Computed values

At the PET-MAD-S 1.6 (machine-learned potential) level, cubic V (vanadium) (space group Im$\bar{3}$m, No. 229) ((001)-plane biaxial strain: +0.5%) shows a strain energy per atom of 0.359 meV/atom and a ⟨σ$_∥$⟩ (tension positive) of 0.872 GPa. At the r2SCAN level, orthorhombic Sc$_2$BaOF$_6$ (space group Cmcm, No. 63) shows a mass density of 4.23 g/cm³ and an E$_{coh}$ of 5.99 eV atom⁻¹. According to r2SCAN, orthorhombic CuMnLi$_3$As$_2$ (space group Pmm2, No. 25) has an electron effective mass for density of states calculations of 2.59 m₀, an electron effective mass in the lightest direction of 1.18 m₀, an electron effective mass in the heaviest direction of 3.27 m₀, an energy of the next band above the CBM at the same k-point, relative to the CBM of 0.23 eV, a hole density-of-states effective mass of 1.00 m₀ and a hole effective mass in the lightest direction of 0.33 m₀. At the LDA level, zinc blende cadmium selenide (-1.6% strain applied along the [001] axis) shows a conduction-band effective mass of 0.05 m₀. Measurements on CdSe (F-43m) find an electron mass of 0.119 m_e (film, doped, 10.5 nm, 4.2 K, cyclotron resonance). According to r2SCAN+rVV10, tetragonal AgRbS$_2$ (space group P4/mbm, No. 127) has a mean atomic volume of 26 Å^3/atom. At the PET-OMAD-S (machine-learned potential) level, rhombohedral RhAl (rhodium aluminide) (space group R$\bar{3}$m, No. 166) shows a mean atomic volume of 13 Å^3/atom. At the r2SCAN+rVV10 level, monoclinic Li$_2$HfCl$_6$ (lithium hafnium chloride) (space group C2/m, No. 12) shows a mean atomic volume of 22 Å^3/atom. At the PBEsol on HSE06 bands + SOC level, InGaP2 (space group P3m1) (+3.6% uniaxial strain along [0001]) shows a μ$_n$ (directional avg., T = 300 K) of 3029 cm²/(V s), a μ$_n$ (∥ stress, 300 K) of 3278 cm²/(V s), a μ$_n$ (⊥ stress, avg., 300 K) of 2905 cm²/(V s), a Tr(μ$_h$)/3 at T = 300 K of 174.0 cm²/(V s), a hole mobility along the stress direction at 300 K of 89.42 cm²/(V s) and a mean hole mobility transverse to the applied stress at 300 K of 216.4 cm²/(V s). As measured, Ga0.5In0.5P (alloy, F-43m) has an electron mobility of 3000 cm²/(V s) (2e+15 carriers per cm³, 300 K, undoped, n-type) and a hole mobility of 40 cm²/(V s) (1e+18 carriers per cm³, 300 K, p-type, Zn-doped). At the r2SCAN level, tetragonal In$_4$K (space group I4/mmm, No. 139) shows a mass density of 5.52 g/cm³, an E$_{compound}$ − E$_{competing}$ phases of -43 meV/atom, an E$_{coh}$ of 2.34 eV atom⁻¹ and a DOS at the Fermi level of 0.25 per eV per atom. At the r2SCAN level, orthorhombic TiZrAs (space group Pnma, No. 62) (remark: the magnetic order is undecided) shows a magnetic moment of 0.0 Bohr magnetons per atom. According to revPBE, the (11-20) surface of Al2PAs (space group R3m) (7.9 Å film) has an E$_{vac}$ − E$_{CBM}$ of 4.2 eV. According to r2SCAN+U, K2NaNiF6 (space group Fm-3m) has a magnetic moment of 0.3 Bohr magnetons per atom. At the r2SCAN+rVV10 level, monoclinic Rb$_2$S$_5$ (rubidium pentasulfide) (space group C2, No. 5) shows a formation energy of -0.7 eV atom⁻¹. At the PET-OMAD-S (machine-learned potential) level, ThCr2Si2-type Co$_2$SrSi$_2$ shows a mean atomic volume of 16 Å^3/atom. According to r2SCAN+rVV10, monoclinic HgMnCaP$_2$ (space group P2$_1$/m, No. 11) has a max. atomic moment of 3.86 Bohr magnetons, a magnetisation μ$_{0M}$ of 0.00 T and an energy by which FM order is favored over the best competing order of -293.6 meV per magnetic atom. At the r2SCAN level, rhombohedral CrMgN$_2$ (space group R$\bar{3}$m, No. 166) shows a formation energy of -0.8 eV atom⁻¹. According to PET-OMAD-S (machine-learned potential), trigonal In$_2$PSb (space group P3m1, No. 156) has a mean atomic volume of 30 Å^3/atom. At the PBE level, NaSbF6 (space group Fm-3m) shows a mass density of 2.79 g/cm³, an E$_{compound}$ − E$_{competing}$ phases of -190 meV/atom and an E$_{coh}$ of 3.84 eV atom⁻¹. According to PBE, LaIrBe (space group P4/nmm) has a formation energy of -0.5 eV atom⁻¹. According to LDA, rhombohedral Zn$_4$CdMgS$_6$ (space group R3m, No. 160) has a mean atomic volume of 20 Å^3/atom. At the LDA level, cubic Cd$_3$BaO$_4$ (space group Pm$\bar{3}$m, No. 221) shows a mean atomic volume of 15 Å^3/atom. According to LDA, L21 SnNi$_2$Mg has a B$_0$ of 143 GPa. According to r2SCAN, hexagonal Zr$_2$PTe (space group P6$_3$/mmc, No. 194) (spin polarisation off) has a formation energy of -1.4 eV atom⁻¹. At the r2SCAN+rVV10 level, trigonal Zr$_2$MnLi$_2$I$_{12}$ (space group P$\bar{3}$1m, No. 162) (remark: the magnetic order is undecided) shows a magnetic moment of 0.0 Bohr magnetons per atom. According to PBE, inverse perovskite InTi$_3$C has a magnetic moment of 0.0 Bohr magnetons per atom. At the r2SCAN+D4 level, C3H3N3Cl4 (space group C2) shows a mass density of 1.75 g/cm³. At the r2SCAN+rVV10 level, orthorhombic Ag$_2$RaGeSe$_4$ (space group I222, No. 23) shows a formation energy of -0.8 eV atom⁻¹. According to r2SCAN, hexagonal Be$_2$Rh$_3$La (space group P6/mmm, No. 191) has a formation energy of -0.7 eV atom⁻¹. At the r2SCAN+rVV10 level, trigonal MgGe$_2$As$_2$Se$_2$ (space group P$\bar{3}$m1, No. 164) shows a calculated E$_{gap}$ of 0.7 eV. At the r2SCAN level, CaGe3Se4 (space group Pm) (remark: the crystal is unstable) shows a reaction energy for release of solid selenium of 0.28 eV per Se atom. At the r2SCAN level, EuGdN2 (space group P4/mmm) shows a mean atomic volume of 16 Å^3/atom. According to PBEsol, VRuSi (space group F-43m) has a B$_0$ of 199 GPa.